First-principles data

Within r2SCAN+rVV10, elpasolite Cs$_{2}$NaGdCl$_{6}$ is found to have a ΔE$_{f}$ of -2.52 eV per atom. In the lab, Cs2NaGdCl6 (Fm-3m) shows a formation enthalpy of -2380 kJ/mol (ideal cryolite (elpasolite), cubic, single crystal, 298 K, solution calorimetry with thermochemical cycle). BeSO4 (I-4) (-2.4% biaxial strain in the (001) plane) was studied in PBEsol, where its lattice parameter a equals 4.419 Å, its lattice parameter c equals 7.024 Å, its ρ equals 2.544 g/cm^3, its mean distance to the closest neighbouring atom equals 1.505 Å, its shortest O–neighbor distance in the first coordination shell equals 1.481 Å and its maximum first-shell O–neighbour separation r$_{max}$ equals 1.621 Å. As measured, unstrained BeSO4 (I-4) has a = 4.49, c = 6.9 Å (diffraction). As measured, unstrained BeSO4 (tetragonal, I-4) has a density of 2.443 g/cm³ (298 K).